TlNi3O6 in C2/m by r2SCAN+U => cell volume per atom 11.8 Å^3/atom
KNa₁₃LaTcSi₄O₂₀ in P1 by r²SCAN => cell volume per atom 13.6 Å^3/atom
ErBr₃ in C2/m by r2SCAN+rVV10 => cell volume per atom 33.5 Å^3/atom
Ta3Bi13H4 in Pmma by r²SCAN => cell volume per atom 26.2 Å^3/atom
L12 TaIr₃ in Pm3̄m by DFT-LDA => cell volume per atom 14.4 Å^3/atom [observed: volume = 14.70 Å³/atom (diffraction)]
HfSc₂Au in P4/mmm by PET-OMat-S (machine-learned potential) => cell volume per atom 21.4 Å^3/atom
Ba₂Zn₄Al₃Sn in P4̄m2 by r²SCAN => cell volume per atom 23.2 Å^3/atom
Tl4I3Cl in Cm by rVV10 => cell volume per atom 37.7 Å^3/atom
Sr₃Ca₃PbS₈ in R3̄m by rev-vdW-DF2 => cell volume per atom 26.7 Å^3/atom
TiAu4 in I4/m by HISS => cell volume per atom 16.8 Å^3/atom
Hf5In3B in P63/mcm by r²SCAN => cell volume per atom 20.0 Å^3/atom
Ni3Sn-type Sc₃In by r²SCAN => cell volume per atom 23.1 Å^3/atom [observed: volume = 23.13 Å³/atom (diffraction)]
Ti₂PSn in P6₃/mmc by DFT-LDA => cell volume per atom 17.0 Å^3/atom
GaSi₃N₅ in Pm by r²SCAN => cell volume per atom 10.6 Å^3/atom
rutile RuO₂ by GGA-PBEsol => cell volume per atom 10.3 Å^3/atom [observed: volume = 10.45 Å³/atom (diffraction)]
Sr₄GeTeBr₂ in P2/m by r2SCAN+rVV10 => cell volume per atom 34.9 Å^3/atom
WOTe₇Cl₅ in Pcca by r2SCAN+rVV10 => cell volume per atom 29.5 Å^3/atom
TaMnP in P2₁/m by r²SCAN => cell volume per atom 13.2 Å^3/atom
TaNb6Ir in Pm-3 by r²SCAN => cell volume per atom 17.7 Å^3/atom
ordered Ba₀.₈Ca₀.₂Se in R3̄m by PET-MAD-S 1.6 (machine-learned potential) => cell volume per atom 34.3 Å^3/atom
Ba₂Co₃S₅ in Cmmm by r²SCAN (remark: not the ground state) => cell volume per atom 24.1 Å^3/atom
Fe₄Pd₃Pt₂ in Imm2 by GGA-PBEsol => cell volume per atom 13.5 Å^3/atom
Cu₃Pb in Pmmn by GGA-PBEsol => cell volume per atom 15.2 Å^3/atom
InSb₂S₄F in C2/m by r2SCAN+rVV10 => cell volume per atom 22.8 Å^3/atom
Ca3GeO in Imma by HSE => cell volume per atom 21.0 Å^3/atom [observed: Ca3GeO (Pm-3m): volume = 21.14 Å³/atom (diffraction)]
Fr2TaOCl5 in I4mm by r2SCAN+rVV10 => cell volume per atom 30.1 Å^3/atom
ordered Sc₀.₇₅Al₀.₂₅N in R3̄m, under biaxial strain of +2% in the (0001) plane by PET-OMat-S (machine-learned potential) => cell volume per atom 11.1 Å^3/atom
Ca₂MnO₃ in Immm by GGA-PBEsol => cell volume per atom 12.3 Å^3/atom
HgS in P3m1 by SevenNet-0 (machine-learned potential) => cell volume per atom 27.1 Å^3/atom [observed: HgS (F-43m): volume = 25.05 Å³/atom (diffraction)]
chalcopyrite ZnSnP2 in I-42d by HSE => cell volume per atom 22.8 Å^3/atom
Cu₂ZnSi₀.₆₂₅Ge₀.₃₇₅S₄ in Pmn2₁, random-alloy phase by r²SCAN => cell volume per atom 18.1 Å^3/atom
CsTl3In2I6 in C2/m by r2SCAN+rVV10 => cell volume per atom 43.9 Å^3/atom